Simulation summary

Q: What does GAM give for the barium copper nickel phosphide Ba2CuNi3P8 [P-4m2]?
A: The volume is 17.8 Å³ per atom.

Measurements on YbH2 (Fm-3m) find a volume of 12.13 Å³/atom (diffraction).
Q: What does r²SCAN give for fluorite-type YbH2?
A: The volume is 11.8 Å³ per atom.

Q: What does PBEsol give for Ca2AlCrF10 [P-1] (at 6 GPa)?
A: The volume is 11.7 Å³ per atom.

Task: estimate the r2SCAN+U result for Ca3Fe4Mo6O24 [P-1].
Answer: volume 14.8 Å³ per atom

Q: What does rVV10 give for Sn2PtS3Se3 [Cm] (at p = 2 GPa)?
A: The volume is 22.5 Å³ per atom.

Q: What does r²SCAN give for the Dy-Mg-Ag compound DyMgAg [P-62m]?
A: The volume is 23.2 Å³ per atom.

Q: What does r2SCAN+rVV10 give for the potassium scandium uranium sulfide K2Sc2US6 [C2/m]?
A: The volume is 25.8 Å³ per atom.

Measurements on unstrained ScVO4 (I41/amd) find a volume of 11.79 Å³/atom (296 K, diffraction).
Task: estimate the PBEsol result for scheelite-type ScVO4 [I41/a] (+0.75% biaxial strain in the (001) plane).
Answer: volume 10.4 Å³ per atom